SnCuNi2 in P4/mmm by HSE06 => volume per atom 13 A^3/atom; vs experimental value: SnCuNi2 (Fm-3m): volume = 13.05 Å³/atom (diffraction)
ZrVO4 in C2/m, (010) surface, ending in ZrVO4 over ZrVO4 by r2SCAN+U => specific surface energy 1.0 J/m²
Na5Nd4Si4O16F in I-4, Mg on Nd's site by DD-RSH-CAM (remark: further charges may be stable; 4f levels left out) => transition level ε(0/−1) measured from the VBM 2.65 eV, transition level ε(0/−1) measured down from the CBM 5.78 eV
Sn4AlPd15 in P4/mmm by r²SCAN => electron occupation of the 4d subshell per palladium atom 9.3, DOS-weighted average of E − E_F over occupied Pd 4d states -2.69 eV, electron occupation of the 3p subshell per aluminum atom 1.9, DOS-weighted average of E − E_F over occupied Al 3p states -3.81 eV, electron occupation of the 5s subshell per tin atom 1.4, DOS-weighted average of E − E_F over occupied Sn 5s states -7.45 eV
AlMnVC in P-3m1 by r²SCAN => ε_2^inter(0.5 eV) 33, ε_2^inter(0.75 eV) 28, ε_2^inter(1 eV) 25, ε_2^inter(1.25 eV) 26, ε_2^inter(1.5 eV) 21, ε_2^inter(2 eV) 20
C11b MoGe2 by r²SCAN => superconducting T_c for a Coulomb pseudopotential of 0.10 0.00 K, superconducting T_c for a Coulomb pseudopotential of 0.16 0.00 K
Pb3Zr5O in P6_3/mcm by PBEsol => B_0 123 GPa
Tl3Ge3S2 in P-3m1 by HSE06 => computed minimum direct band gap 0.47 eV